DFT results

## V4Rh [I4/m], on the lattice of Ta4Rh
HSE06 results
DOS within ~0.2 eV of E_F: 0.687 states/eV per atom

## Bi12GeO20 [I23]
rev-vdW-DF2 results
mean atomic volume: 16.1 Å3/atom
measured: volume 15.82 Å³/atom (diffraction)

## Hf4CoRu3 [Pmmm]
r2SCAN results
mean atomic volume: 16.6 Å3/atom

## neodymium zirconium antimonide NdZrSb [I4/mmm, No. 139]
a learned potential, on slabs that it relaxed and DFT didn't results
Wulff-averaged surface energy from slabs optimized by a machine learning interatomic potential without DFT relaxation: 1.27 J m-2
relative area of the predominant {hkl} family on the equilibrium crystal shape (ECS), from MLIP-optimized slabs without DFT reoptimization: 31 %
equilibrium crystal shape (ECS) flatness (slabs relaxed by ML potential, not DFT): 1.39
Wulff shape elongation (MLIP-relaxed slabs, no DFT relaxation): 1
sphericity of the equilibrium crystal shape from slabs relaxed with a machine-learning potential rather than DFT: 0.92

## intermetallic NbCoPd [Imm2, No. 44]
vdW-DF3-opt2 results
computed band-gap energy: 0.00 eV

## intermetallic Y2CuGa [P4/mmm, No. 123]
r2SCAN results
N_4d(E_F) of Y in states/(eV·Y atom): 0.83
N_3d(E_F) of Cu in states/(eV·Cu atom): 0.12
N_4s(E_F) of Ga in states/(eV·Ga atom): 0.027
N_4p(E_F) of Ga in states/(eV·Ga atom): 0.37

## Mn3HgSe2Te2 [P3m1, No. 156]
HSE06 results
remark: not the ground state
computed band-gap energy: 1.04 eV

## InSb/In0.8125Al0.1875Sb interface on a (110) InSb substrate
HSE06 + SOC results
conduction band offset (second layer relative to the first layer): 0.144 eV
valence band offset (first layer relative to the second layer): 0.054 eV
computed band gap E_g of the first layer: 0.077 eV
computed band gap E_g of the second layer: 0.275 eV

## stannite Cu2ZnSiTe4 [I-42m, No. 121]
r2SCAN+rVV10 results
average linear TEC at T = 1000 K: 9.7 ppm/K
average linear TEC at T = 1300 K: 9.8 ppm/K

## Fm-3m CaS(100) on P-421m BaTe3(001)
r2SCAN+rVV10 with HSE06 band edges results
valence band offset (film relative to the substrate): 0.673 eV
conduction band offset (film relative to the substrate): 2.69 eV

## magnesium nickel oxide Mg3NiO4 [Pm-3m, No. 221], -3% strain applied along the [110] axis
PBEsol results
net spin moment: 0.00 μ_B/atom

## BaAl2Sb2O7 [R32, No. 155]
r2SCAN results
most intense Raman peak: 433 cm^-1
area % of the strongest Raman peak: 26
Raman efficiency (strongest line): 100 ×10⁻⁹ per cm per sr
total Raman scattering efficiency S: 380 ×10⁻⁹ per cm per sr
average high-frequency dielectric constant ε_∞: 3.26

## intermetallic Sc3InAl [Cmcm, No. 63]
r2SCAN results
average volume of scandium atoms by Bader partitioning: 15.4 Å3
average volume of indium atoms by Bader partitioning: 31.5 Å3
average volume of aluminum atoms by Bader partitioning: 27.2 Å3

## technetium trioxide fluoride [P21/c, No. 14]
r2SCAN+rVV10 results
ratio of bulk modulus to shear modulus: 1.48
longitudinal sound velocity v_L: 3.43 km s⁻¹
shear wave velocity: 2.05 km s⁻¹
average elastic wave velocity v_m: 2.26 km s⁻¹
Debye temp.: 287 K
lower limit of lattice thermal conductivity: 0.76 W/(m·K)

## TiCoP [P21/m]
HSE06 results
computed band-gap energy: 0.00 eV

## calcium palladium gold phosphide Ca2PdAuP2 [P-6m2, No. 187]
r2SCAN results
N(E_F) including spin-orbit coupling: 0.18 per eV per atom

## CClP [I4mm, No. 107], at a pressure of 1.5 GPa
HSE06+BSE results
binding energy E_b of the lowest-energy direct exciton: 2.332 eV
E_opt (first bright exciton): 3.550 eV

## B19 AuCd
r2SCAN results
main component V_zz of the EFG tensor at Cd: 0.69 ×10²¹ V/m²
cadmium electric field gradient (EFG) asymmetry parameter: 0.91

## intermetallic ScHfInAl [P4mm, No. 99]
r2SCAN results
bare Drude plasma energy: 4.10 eV
minimum Drude plasma frequency over polarization directions: 2.87 eV
lowest plasmon excitation energy: 14.32 eV
solar absorptivity of the opaque material: 45 %
visible transmittance T_vis at a film thickness of 10 nm: 29 %
hyperbolic bandwidth: 0.00 eV

## palladium platinum boride Pd2PtB [Imm2, No. 44]
r2SCAN results
resistivity–mean free path product along the worst axis: 14.7 ×10⁻¹⁶ Ω m²

## thallium(I) hexafluoroantimonate [R-3m, No. 166], [1-100]–[11-20] shear strain: +4.5%
r2SCAN results
static k value: 9.2

## fergusonite lutetium orthoniobate [C2/c, No. 15], calculated at 600 K
r2SCAN results
lattice thermal conductivity (k_L): 2.7 W/(m·K)
lattice thermal conductivity κ_l in the absence of isotopic disorder: 2.7 W/(m·K)
polycrystalline lattice thermal conductivity (100 nm grain size): 2.4 W/(m·K)
lattice contribution to the thermal diffusivity: 0.85 mm²/s
C_V: 3.22 MJ/(m³ K)
anharmonic phonon linewidth as a percentage of phonon frequency (weighted by heat capacity): 5.4

## magnesium cadmium telluride MgCdTe2 [P-4m2, No. 115], Te on the Cd site (Te_{Cd})
r2SCAN+rVV10 with HSE06 band edges results
remark: further charges may be stable
zero-phonon line (ZPL) for hole capture at q = -2: 1.66 eV
lattice relaxation energy for hole capture by the -2 charge state: 0.39 eV
average phonon energy ⟨ħω⟩ for hole trapping at a defect of charge -2: 16 meV
lower bound on the electron–phonon coupling strength (Huang–Rhys S) for hole capture at defect charge -2: 24.5
classical energy barrier for hole capture by multiphonon emission at charge -2: 1.02 eV
PL band maximum ħω_max for radiative capture of a VBM hole in charge state -2: 1.27 eV

## intermetallic Ta3Ir4Ga [Pmmm, No. 47]
r2SCAN results
real dielectric function ε_1(633 nm): 10
Im(ε) at 633 nm: 20